First-principles data

We ran r2SCAN+U on trigonal MgNi₂F₆ in P-31m, no. 162 and found that its vib. free energy (50 K) is 56 meV per atom, its vib. free energy (100 K) is 55 meV per atom, its vib. free energy (200 K) is 46 meV per atom, its vib. free energy (298 K) is 29 meV per atom, its vib. free energy (600 K) is -61 meV per atom and its vib. free energy (1000 K) is -238 meV per atom.

We ran r2SCAN + SOC on trigonal barium metavanadate in P-31m, no. 162 and found that its electrical conductivity per relaxation time σ/τ of the undoped material at 900 K is 0.00013 ×10¹⁸ per Ω m s.

When trigonal Pd₂In₃ in P-3m1, no. 164 (ε_biax = +1.2% in the (0001) plane) is calculated with r²SCAN, the calculated VBM–CBM gap is 0.00 eV.

When CuInGa4Se8 in P-42m is calculated with SG4 (remark: doubtful), the directionally averaged hole effective mass (harmonic mean) is 0.954 m_e.

We ran r2SCAN + SOC on rhombohedral HfNb₃O₆ in R-3, no. 148 (remark: The undoped crystal's own electrons and holes change the coefficient by 10 μV/K or more up to 10¹⁸ per cm³ at 900 K, and the second set's often at heavier doping and lower temperature too. Those values hang on the gap, and on giving electrons and holes the same relaxation time. r2SCAN usually makes a gap too narrow. HSE06 gives these bands a gap of 2.00 eV) and found that its σaa/τ at zero doping and T = 900 K is 0.0043 ×10¹⁸ per Ω m s and its ratio of c-axis electrical conductivity to relaxation time at 900 K without doping is 0.0025 ×10¹⁸ per Ω m s.

We ran r2SCAN+U+rVV10 on tetragonal Rb₂VCl₄ in I4/mmm, no. 139 and found that its electron eff. mass (ab plane) is 0.95 m_e.

We ran DD-r2SCANH with spin-orbit coupling on rhombohedral ordered CdTe₀.₅Se₀.₅ in R3m, no. 160 and found that its calculated VBM–CBM gap is 1.05 eV.

When S substituting for P in 2-manganese tetraphosphide (2i site, fractional coordinates 0.24, 0.83, 0.12, growth regime where this defect forms most readily) is calculated with r2SCAN with HSE06 band edges, the ΔEf(q = 0) with the Fermi energy at the VBM is 1.12 eV and the ΔEf(q = -1) with the Fermi energy at the VBM is 2.63 eV.

We ran r2SCAN+rVV10 on the (001) surface of C8H12MgN2O8 in P21/c (ending in half a plane of O over H, 2 H, O, C, CHO, CH2N, MgC2O2, CH2N, CHO, C, O, 2 H, H, 2 O and H, from the bulk band edges) and found that its valence band maximum below the vacuum level is 7.13 eV.

When the orthorhombic MgSn₂Sb₂(100) surface in Cmc2₁, no. 36 (9.5 Å slab) is calculated with r²SCAN, the mean density of states in a window of roughly ±0.2 eV centred on EF is 0.199 states/eV per atom.

We ran r2SCAN+rVV10 on monoclinic C₆H₈O₄Zn in P2/c, no. 13 and found that its average Bader volume of Zn is 10.6 Å3, its average Bader volume of H is 6.6 Å3, its average Bader volume of C is 7.3 Å3 and its average Bader volume of O is 16.1 Å3.

We ran PBEsol on Cs3RbSn4Bi4 in Cm (-4.5% uniaxial strain along [001], other dimensions held) and found that its E_strained − E_unstrained is 9.946 meV per atom and its stress along the uniaxial loading direction (positive for tension) is -1.711 GPa.

We ran r2SCAN+rVV10 on the niobium dioxide (100)/c-BN(110) interface and found that its work per unit area to separate the interface into two free surfaces is 1.11 J/m², its d_min (film–substrate) is 1.44 Å and its interfacial dipole energy is -1.98 eV.

We ran r2SCAN+rVV10 on monoclinic C₁₀H₁₁BrO in P2₁, no. 4 and found that its volume per atom is 9.4 Å3/atom. Measurements on it find a volume of 9.86 Å³/atom (100 K, diffraction).

We ran r²SCAN on monoclinic Zr₆As₂S in C2/m, no. 12 and found that its C_abs/V of a small sphere in water (400–700 nm) is 15 μm²/μm³ and its C_abs/V of a small sphere in water (700–1350 nm) is 5.2 μm²/μm³.

We ran r²SCAN on Cu2PdTe2Se in C2/m and found that its NN Cu–Se separation is 2.40 Å, its NN Cu–Te separation is 2.53 Å and its NN Pd–Se separation is 2.53 Å.

When triclinic C₁₂H₂₀N₁₀O₆Zn in P-1, no. 2 is calculated with r2SCAN+rVV10 shifted to the HSE06 gap, the refractive index for 589 nm light polarised at an angle of 9° to the a-axis is 1.49, the n (λ = 589 nm, E at 47° to b) is 1.80 and the principal refractive index at 589 nm (axis inclined 42° to c) is 1.94.

When cubic PbCrO₃ in Pm-3m, no. 221 is calculated with r2SCAN+U, the E_f is -1.70 eV/atom.

We ran r²SCAN on cubic rubidium cadmium fluoride and found that its highest LO frequency of the IR-active modes is 476 1/cm.

We ran HSE06 on tetragonal Na₂InGaSe₄ in I-4, no. 82 and found that its calculated VBM–CBM gap is 2.59 eV.

We ran r²SCAN on hexagonal RbBeAs in P-6m2, no. 187 (remark: doubtful) and found that its directionally averaged hole effective mass (harmonic mean) is 0.372 m_e.

We ran HSE06 on interstitial H in tetragonal AgCuIn₂S₄ in I-42m, no. 121 and found that its transition level ε(0/+1) measured from the VBM is 1.07 eV and its transition level ε(0/+1) measured down from the CBM is 0.01 eV.

When SrNi2Ga5 in Immm is calculated with r²SCAN, the elastic modulus c11 is 156 GPa, the elastic modulus c12 is 58.2 GPa, the elastic modulus c13 is 25.9 GPa, the elastic modulus c22 is 162 GPa, the elastic modulus c23 is 54.5 GPa and the elastic modulus c33 is 133 GPa.

When ScMoO2 in C2/c is calculated with Boltzmann equation in r2SCAN+U (remark: without scattering by spins), the r2SCAN+U Boltzmann-transport phonon thermal conductivity anisotropy factor (highest/lowest direction) at T = 300 K is 1.38, the minimum over directions of the lattice thermal conductivity κl at 300 K from Boltzmann transport using r2SCAN with a Hubbard U correction is 20.27 W/(m K) and the Tr(κph)/3 at 300 K from the phonon Boltzmann equation at the r2SCAN+U level is 23.16 W/(m K).

We ran PET-OMat-S (machine-learned potential) on monoclinic SrCaAuP in Cm, no. 8 and found that its volume per atom is 30.0 Å3/atom.

When monoclinic AgIrCl₆ in C2, no. 5 (temperature: 300 K) is calculated with r2SCAN+rVV10, the a-axis phonon thermal conductivity κph is 1.4 W/(m K), the LTC along the b-axis is 1.3 W/(m K) and the c-axis lattice thermal conductivity is 0.68 W/(m K).

We ran HSE06 on rhombohedral tungsten hexachloride in R-3, no. 148 and found that its calculated VBM–CBM gap is 2.59 eV.

We ran r²SCAN on Pt2NiAl in Fm-3m and found that its colour parameter L* is 71, its a* value is 0.00, its b* value is -8 and its CIELAB chroma C* is 8.

We ran r2SCAN+rVV10 on a vertical tungsten sulfoselenide/W₀.₅Mo₀.₅S₂ heterostructure of monolayers and found that its interface binding energy is 17.74 meV/Å², its van der Waals gap is 3.408 Å and its interface dipole potential step is -0.015 eV.

When triclinic BaCu₂SnSe₃S in P1, no. 1 is calculated with r2SCAN+rVV10, the Ba 5p orbital occupancy per atom is 6.0, the occupied Ba 5p band centre relative to the VBM is -13.03 eV, the Cu 3d orbital occupancy per atom is 9.8, the occupied Cu 3d band centre relative to the VBM is -1.78 eV, the Sn 5s orbital occupancy per atom is 1.3 and the occupied Sn 5s band centre relative to the VBM is -8.50 eV.

We ran r²SCAN on Li8IrO6 in R-3 and found that its in-plane (ab) hole effective mass is 8.2 m_e and its hole effective mass along the c axis is 20 m_e.

We ran r2SCAN+rVV10 on hexagonal Ba₃Sr₃As₂P₄ in P-62m, no. 189 and found that its formation energy relative to the convex hull is 11 meV per atom, its cohesive energy Ec is 4.01 eV/atom and its mass density is 4.18 g/cm3.